Formula	Symmetry	Case	experimental value	Method	Magnetic moment per atom [μB/atom]
Heusler Fe$_{2}$MnSi	-	-2% biaxial strain in the (001) plane	unstrained Fe2MnSi (Fm-3m): saturation moment per atom 0.4625 μB (2 K, spontaneous magnetization)	LDA	0.74
PuBrCl$_{2}$	Cc	-	-	r2SCAN+U	1.25